| Crystal | Space group | System | Method | Remark | Calculated electronic band gap [eV] | experiment |
|---|---|---|---|---|---|---|
| ZnRbSb | #216 | - | r2SCAN | - | 0.00 | - |
| h-InYO3 | - | - | HSE06 | - | 3.57 | band gap = 3.8 eV (powder, diffuse reflectance edge) |
| ZnBe3Se4 | P-43m | - | HSE06 | - | 3.56 | - |
| Pb4Au2La3 | #12 | - | HSEsol | - | 0.00 | - |
| ScIn(AsO4)2 | I-4m2 | - | HSE06 | - | 4.86 | - |
| Ga8IrY2 | #123 | - | r2SCAN | - | 0.00 | - |
| LiHg2TlSe4 | I-42m | - | MS2 | - | 0.30 | - |
| CTAS (TaAl3Ca3Si2O14) | - | - | HSE06 | - | 6.46 | - |
| InScY6N8 | #12 | - | PBEsol | - | 0.44 | - |
| CuRhTi4 | #65 | - | r²SCAN+SOC | - | 0.00 | - |
| Be2Sr3O5 | #14 | - | r2SCAN | - | 4.54 | - |
| GaPt4La2Sb3 | #115 | - | HSE06 | - | 0.00 | - |
| α2-AlTi3 | - | - | HSEsol | - | 0.00 | band gap = 0 eV (metallic, no gap) |
| Ni7FeB4 | #35 | under +3% shear between [001] and [010] | HSE12 | - | 0.00 | - |
| C8H11ClCoN3O5P | #12 | - | r²SCAN+rVV10 | - | 1.58 | - |
| Sr3V2O8 | C2/m | on the lattice of Ca3V2O8 | HSE06 | - | 5.36 | unstrained Sr3V2O8 (R-3m): optical gap = 3.75 eV (powder, diffuse reflectance edge) |
| C4H8N3O4As | #1 | 0.5 GPa | r²SCAN+D3(BJ) | - | 3.71 | - |
| Ir4SmB4 | #86 | - | r2SCAN | 4f levels left out | 0.00 | - |
| HgCr2O4 | I41/amd | - | evGW0@r²SCAN | - | 1.91 | - |
| AuPO4 | #82 | - | r²SCANh | - | 2.88 | - |
| RaAuSeF | P4/nmm | - | PBEsol | - | 0.21 | - |
| SnInCl3 | #161 | - | HSE06 | - | 3.70 | - |
| Ca2SeF2 | P-3m1 | - | r2SCAN | - | 3.21 | - |
| ordered SnS1.5Se0.5 | #31 | - | HISS+SOC | - | 1.86 | - |